Sr5CaSe6 (C2/m) by r2SCAN+rVV10 => mean atomic volume 29.6 Å³/atom
BiPbRb (No. 186), (11-20) plane strained biaxially by +1% by r2SCAN => mean atomic volume 43.3 Å³/atom
AmBa4Mn3O12 (No. 166) by r2SCAN+U => mean atomic volume 13.9 Å³/atom
AsNiTa4 (No. 97) by r2SCAN => mean atomic volume 16.0 Å³/atom
CdCl2-type nickel chloride by MS2 => mean atomic volume 21.4 Å³/atom [experiment: volume = 20.31 Å³/atom (diffraction)]
Ag2Cl8MnRb (No. 2) by r2SCAN+U+rVV10 => mean atomic volume 26.5 Å³/atom
C2TaY (No. 166) by r2SCAN => mean atomic volume 13.2 Å³/atom
Bi2In2Sn5 (No. 12) by r2SCAN+rVV10 => mean atomic volume 28.0 Å³/atom
BaCaO6SnTi (No. 216) by LDA => mean atomic volume 12.4 Å³/atom
MoTa (No. 227) by PBEsol => mean atomic volume 16.4 Å³/atom
Hg2SeTe2Zn (No. 44) by Stillinger-Weber (force field) => mean atomic volume 29.8 Å³/atom
Sc3FeAu2 (P4/mmm) by r2SCAN => mean atomic volume 18.4 Å³/atom
Cu14Se10Tl5 (No. 12) by r2SCAN => mean atomic volume 20.0 Å³/atom [experiment: volume = 20.10 Å³/atom (293 K, diffraction)]
NiTe7O15 (P1) by HSE06+D3 => mean atomic volume 15.1 Å³/atom
AmCl6Rb (No. 12) by r2SCAN+rVV10 => mean atomic volume 29.8 Å³/atom
TaRh6Zn5 (Cmmm) by r2SCAN => mean atomic volume 13.7 Å³/atom